First-principles data

DFT-PBEsol run on Al2Se2Te in I41md (remark: without LO-TO splitting) finished: highest zone-center phonon = 427 cm⁻¹
DFT-r2SCAN run on YBi(PO4)2 in I-4m2 (remark: without LO-TO splitting) finished: highest zone-center phonon = 1055 cm⁻¹
rVV10 run on C16H6Cl2N4 in P21/c, external pressure of 2 GPa (remark: without LO-TO splitting) finished: highest zone-center phonon = 3137 cm⁻¹
DFT-PBEsol run on Hg7S3SeTe3 in R3m (remark: without LO-TO splitting) finished: highest zone-center phonon = 263 cm⁻¹
r2SCAN+D3(BJ) run on 2H-WSe2 in P63/mmc, -3% uniaxial strain along [0001] (remark: without LO-TO splitting) finished: highest zone-center phonon = 313 cm⁻¹; vs experimental value: unstrained WSe2 (P63/mmc): highest zone-centre phonon 310 cm⁻¹ (resonant Raman scattering)
DFT-PBEsol run on GeSiO4 in I41md, -2% strain applied along the [110] axis (remark: without LO-TO splitting) finished: highest zone-center phonon = 887 cm⁻¹
DFT-r2SCAN run on BaZnB2O5 in C2 (remark: without LO-TO splitting) finished: highest zone-center phonon = 1349 cm⁻¹
DFT-r2SCAN run on Ba2GeO4 in I4/mmm, -1% strain applied along the [001] axis (remark: without LO-TO splitting) finished: highest zone-center phonon = 549 cm⁻¹